First-principles data

When SrAl2O4 [P21] is calculated with r2SCAN meta-GGA, the energy separation to the next conduction band at the CBM is 2.15 eV, the minimum splitting between the top two valence bands near the VBM is 0.00 eV, the lowest hole effective mass in any crystal direction is 4.77 m_e, the highest hole effective mass in any crystal direction is 15.07 m_e, the abs(E$_{v}$↑ − E$_{v}$↓) is 0.00 eV and the vertical energy spacing from the valence band edge to the next band below is 0.13 eV.
When rhombohedral NbSeF$_{9}$ [R3, no. 146] is calculated with r²SCAN+rVV10, the volume per atom is 14.7 Å^3/atom. When NbSeF9 (R3) is measured, the volume is 16.45 Å³/atom (diffraction).